TiRhPdGa (F-43m), on the lattice of MnRhPdGa | OFR2 | density of states within about 0.2 eV of the Fermi level 0.796 states/eV per atom | mean Fermi velocity 2.863 10⁵ m/s
WPt2Cu (P4/mmm), +1.5% biaxial strain in the (100) plane | DFT-r2SCAN | density of states within about 0.2 eV of the Fermi level 0.452 states/eV per atom | mean Fermi velocity 5.715 10⁵ m/s | energy relative to the unstrained cell 8.742 meV/atom | mean in-plane stress, positive in tension 6.366 GPa
Ir2Rh2Cu (Cm), at 5 GPa | HISS | density of states within about 0.2 eV of the Fermi level 0.697 states/eV per atom
Al (Fm-3m) | DFT-PBEsol | density of states within about 0.2 eV of the Fermi level 0.383 states/eV per atom | mean Fermi velocity 14.87 10⁵ m/s | Drude plasma energy (mean over directions) 12.41 eV | resistivity times mean free path, ρλ (mean over directions) 5.076 10⁻¹⁶ Ω m²; vs lab value: plasma energy = 14.8 eV, product of resistivity and mean free path = 7.6 10⁻¹⁶ Ω m² (single crystal, by Fuchs' model, residual resistivity against thickness)
W6IrAl (Pm-3) | MS-B86bl | density of states within about 0.2 eV of the Fermi level 0.819 states/eV per atom
tetragonal SrZn2Al2 (P4/mmm, #123) | rSCAN | density of states within about 0.2 eV of the Fermi level 0.284 states/eV per atom
tetragonal RuSi2 (I4/mcm, #140), at the lattice parameters of CoSi2 | DFT-PBEsol | density of states within about 0.2 eV of the Fermi level 0.582 states/eV per atom
Ca4Rh2Au2CN (I4/mmm) | WC | density of states within about 0.2 eV of the Fermi level 0.271 states/eV per atom
rhombohedral Sc4Zn3Ga (R-3m, #166) | DFT-r2SCAN | density of states within about 0.2 eV of the Fermi level 0.711 states/eV per atom
full-Heusler ScPd2Sn, uniaxially strained by +2% along [001] | rev-vdW-DF2 | density of states within about 0.2 eV of the Fermi level 0.513 states/eV per atom | mean Fermi velocity 4.793 10⁵ m/s | energy relative to the unstrained cell 0.687 meV/atom | uniaxial stress, positive in tension 0.590 GPa
tetragonal NiCo2Pd (P4mm, #99) | AM05 | density of states within about 0.2 eV of the Fermi level 1.052 states/eV per atom | mean Fermi velocity 3.252 10⁵ m/s | spin polarisation near the Fermi level -66.03 % | largest spin moment on one atom 1.736 μB
hexagonal YPd2Al3 (P6/mmm, #191), at the lattice parameters of YCu2Al3 | DFT-PBEsol | density of states within about 0.2 eV of the Fermi level 0.415 states/eV per atom | Drude plasma energy (mean over directions) 5.524 eV | Drude plasma energy (in the basal plane) 5.373 eV | Drude plasma energy (along c) 5.813 eV | resistivity times mean free path, ρλ (mean over directions) 11.54 10⁻¹⁶ Ω m² | resistivity times mean free path, ρλ (in the basal plane) 11.55 10⁻¹⁶ Ω m²
Fe2PdMn6 (C2/m), +0.8% biaxial strain in the (001) plane | DFT-PBEsol (remark: not the ground state; doubtful) | density of states within about 0.2 eV of the Fermi level 1.214 states/eV per atom | spin polarisation near the Fermi level 2.79 % | largest spin moment on one atom 2.040 μB | energy relative to the unstrained cell 1.707 meV/atom | mean in-plane stress, positive in tension 3.018 GPa
rhombohedral V4Cr (R-3m, #166), uniaxially strained by -3% along [0001] | BEEF-vdW | density of states within about 0.2 eV of the Fermi level 1.535 states/eV per atom | energy relative to the unstrained cell 4.146 meV/atom | uniaxial stress, positive in tension -2.730 GPa
tetragonal Y3Au2Ga (P4/mmm, #123) | DFT (LDA) | density of states within about 0.2 eV of the Fermi level 0.604 states/eV per atom
Zr2WTa3 (R-3m) | r2SCAN+rVV10+SOC | density of states within about 0.2 eV of the Fermi level 1.353 states/eV per atom